Calculated properties

MgCdZnPbS4 in I-4, on the lattice of MgCdZnHgS4 / HSE / theoretical energy band gap: 2.13 eV
monoclinic Cu2ZnSiSe3S in Cm, evaluated at temperature T = 300 K / r²SCAN / lattice thermal conductivity along the a axis within a single 100 nm grain: 2.4 W/mK / b-axis lattice thermal conductivity of a single 100 nm grain: 2.3 W/mK / intragrain lattice thermal conductivity along c for a grain size of 100 nm: 2.1 W/mK
orthorhombic RhIr3ZnB3 in Pmmm / r²SCAN / plasma energy ħω_p: 5.12 eV / rms electron group velocity at EF: 6.27 ×10⁵ m/s / ρ0 × λ: 12.6 ×10⁻¹⁶ Ω m² / smallest intraband plasma frequency: 3.64 eV / maximum plasma frequency: 6.04 eV / best-axis ρλ: 9.08 ×10⁻¹⁶ Ω m²
rhombohedral Li6TlIrO6 in R-3m / r²SCAN / electron band mass: 7.60 mₑ
orthorhombic Ba2MgBi2 in Cmc2_1 / r2SCAN+SOC (remark: The undoped crystal's own electrons and holes change the coefficient by 10 μV/K or more up to 10¹⁸ per cm³ at 600 K and up to 10¹⁹ at 900 K, and the second set's often at heavier doping and lower temperature too. Those values hang on the gap, and on giving electrons and holes the same relaxation time. r2SCAN usually makes a gap too narrow. HSE06 gives these bands a gap of 0.47 eV) / Seebeck coefficient at zero doping and 600 K with 1/τ(E) ∝ DOS(E): -120 uV/K / Seebeck coefficient at zero doping and 900 K with 1/τ(E) ∝ DOS(E): -110 uV/K
tetragonal Ag2MgI4 in P-42m / GGA-PBEsol / theoretical energy band gap: 2.17 eV
rock-salt strontium sulphide in Fm-3m / HSE06 with spin-orbit coupling / linear-in-k spin-splitting parameter of the conduction band edge from HSE06: 0.00 eV Å / Rashba character of the spin texture around the conduction band minimum in HSE06: 0.00 % / ΔE_valley (VBM, HSE06): 0.000 meV / difference between the minimum direct gap and the fundamental gap (HSE06+SOC): 0.51 eV
PbC12N4H10Br2 in P-1 / r2SCAN+rVV10 / mean atomic volume: 13.2 Å³/atom; vs experiment: volume 13.54 Å³/atom (100 K, diffraction)
BaScO2F in P4/mmm / r²SCAN (remark: without LO-TO splitting) / top zone-centre optical mode: 500 cm⁻¹
AcBS3 in Pna21 / r²SCAN / effective mass of holes in the c direction: 2.2 mₑ / effective hole mass parallel to b: 6.1 mₑ / hole effective mass along a: 6.1 mₑ
RbTlS3 in P21 / r2SCAN+rVV10 / mean atomic volume: 29.9 Å³/atom
rhombohedral Ge2TeSe in R3m, Te vacancy, at the allowed chemical potentials that minimize its formation energy / r2SCAN+rVV10 with HSE06 band edges / formation energy (charge 0, Fermi level at VBM): 1.48 eV / formation energy (charge -1, Fermi level at VBM): 1.49 eV / formation energy (charge -2, Fermi level at VBM): 1.53 eV